Computed values

RbSr2Tl in Fm-3m, No. 225 by r2SCAN → volume 40.1 Å^3/atom
ordered In0.5Ga0.5P in Cm, No. 8 by revPBE+D3(BJ) → volume 22.5 Å^3/atom
antifluorite Na2Se in Fm-3m, -1% biaxial strain in the (110) plane by LDA → volume 24.4 Å^3/atom; vs measured: unstrained Na2Se (Fm-3m): volume = 26.31 Å³/atom (diffraction)
cubic CeO2, at 2 GPa by SevenNet-l3i5 (machine-learned potential) → volume 13.4 Å^3/atom; vs measured: CeO2 (Fm-3m) at ambient pressure: volume = 13.19 Å³/atom (295 K, diffraction)